cubic AlAs / PET-OMAD-S (machine-learned potential) / average linear CTE at room temperature: 3.967 10⁻⁶/K / thermodynamic Grüneisen parameter γ_th at room temperature: 0.500 / constant-pressure heat capacity (Cp) at room temperature: 44.38 J/(mol K) / S at 298.15 K: 56.24 J/(mol K); vs experimental value: linear thermal expansion coefficient = 5.2 10⁻⁶/K (sphalerite, 300 to 1100 K, mean, from lattice parameter data), Grüneisen parameter = 0.66 (high-temperature value, thermal expansion), heat capacity = 45.8 J/(mol K) (300 K), standard entropy = 60.2 J/(mol K) (cubic, 298 K)
Y4PS3 (Pm-3m, No. 221) / DFT (PBEsol) / average linear CTE at room temperature: 10.18 10⁻⁶/K / thermodynamic Grüneisen parameter γ_th at room temperature: 1.679 / constant-pressure heat capacity (Cp) at room temperature: 187.12 J/(mol K) / S at 298.15 K: 229.12 J/(mol K)
Ca3NSb (Pm-3m) / PET-OMAD-S (machine-learned potential) / average linear CTE at room temperature: 12.71 10⁻⁶/K / thermodynamic Grüneisen parameter γ_th at room temperature: 1.346 / constant-pressure heat capacity (Cp) at room temperature: 114.90 J/(mol K) / S at 298.15 K: 151.60 J/(mol K)
Pb3TlAu2 (P-4m2, No. 115) / PBEsol, harmonic / PBEsol first phonon gap edge ratio (upper/lower, 1 if gapless): 1 / E_ZPE from PBEsol phonons: 12.0 meV atom⁻¹ / vibrational entropy at 298 K (PBEsol): 342.0 J/(mol K)
IrTlCs2Br6 (Fm-3m, No. 225), element: Cs / r2SCAN, harmonic, at constant volume / lattice specific heat at 298 K in the harmonic approximation (r2SCAN): 244 J/(mol K)
Cs3P7 (P41) / r2SCAN, quasi-harmonic to first order, at constant pressure, with the electrons' part, if any / C_P (r²SCAN, T = 300 K): 229 J/(mol K)
Li3Na (Fm-3m, No. 225) / DFT (PBEsol) / average linear CTE at room temperature: 44.08 10⁻⁶/K / thermodynamic Grüneisen parameter γ_th at room temperature: 0.950 / constant-pressure heat capacity (Cp) at room temperature: 98.52 J/(mol K) / S at 298.15 K: 133.96 J/(mol K)
ZrSi2 (Cmcm) / PET-OMAD-S (machine-learned potential) / wavenumber of the lowest-lying optical phonon at the Brillouin zone centre (negative if imaginary): 161.5 cm-1 / average linear CTE at room temperature: 8.908 10⁻⁶/K / thermodynamic Grüneisen parameter γ_th at room temperature: 1.499 / constant-pressure heat capacity (Cp) at room temperature: 66.45 J/(mol K) / S at 298.15 K: 69.45 J/(mol K); vs experimental value: linear thermal expansion coefficient = 8.6 10⁻⁶/K (293 to 1343 K), heat capacity = 64.71 J/(mol K) (298.15 K)
Mo (Im-3m, No. 229) / DFT (PBEsol) / average linear CTE at room temperature: 5.010 10⁻⁶/K / thermodynamic Grüneisen parameter γ_th at room temperature: 1.651 / constant-pressure heat capacity (Cp) at room temperature: 23.78 J/(mol K) / S at 298.15 K: 28.79 J/(mol K); vs experimental value: linear thermal expansion coefficient = 5 10⁻⁶/K (298 K), Grüneisen parameter = 1.6 (bcc), heat capacity = 23.8 J/(mol K) (295 K), standard entropy = 6.8 cal/(mol K) (298 K)
AlAuSc (P-62c, No. 190) / PBEsol, quasi-harmonic to first order, at constant pressure, with the electrons' part, if any / molar heat capacity C_p at room temperature using the PBEsol functional: 71.7 J/(mol K)
AuCs6SbTe (Imm2, No. 44) / r2SCAN+rVV10, harmonic, at constant volume / lattice specific heat at 298 K in the harmonic approximation (r2SCAN): 223.2 J/(mol K)
InCa2Li (Fm-3m, No. 225) / r2SCAN, harmonic / r2SCAN first phonon gap ω_top/ω_bottom (no gap = 1): 1.09 / E_ZPE (r2SCAN): 26.7 meV atom⁻¹ / S_vib(298 K, r2SCAN): 151.2 J/(mol K)
Cu3Au-type Ir3Nb / PET-OMAD-S (machine-learned potential) / average linear CTE at room temperature: 6.015 10⁻⁶/K / thermodynamic Grüneisen parameter γ_th at room temperature: 2.034 / constant-pressure heat capacity (Cp) at room temperature: 96.24 J/(mol K) / S at 298.15 K: 135.24 J/(mol K)
SrCaRh2Si4 (Amm2), element: Rh / a learned potential, harmonic, at constant volume, on a structure that the potential relaxed and DFT didn't / constant-volume heat capacity C_V at 298 K (MLIP, harmonic approximation): 180.8 J/(mol K)
Al2NiRh (P4/mmm, No. 123) / PET-OMAD-S (machine-learned potential) / wavenumber of the lowest-lying optical phonon at the Brillouin zone centre (negative if imaginary): 152.7 cm-1 / average linear CTE at room temperature: 11.65 10⁻⁶/K / thermodynamic Grüneisen parameter γ_th at room temperature: 2.025 / constant-pressure heat capacity (Cp) at room temperature: 91.36 J/(mol K) / S at 298.15 K: 104.52 J/(mol K)
ZnNbSb (P4/nmm, No. 129) / PBEsol, quasi-harmonic to first order, at constant pressure, with the electrons' part, if any / molar heat capacity C_p at room temperature using the PBEsol functional: 74.7 J/(mol K)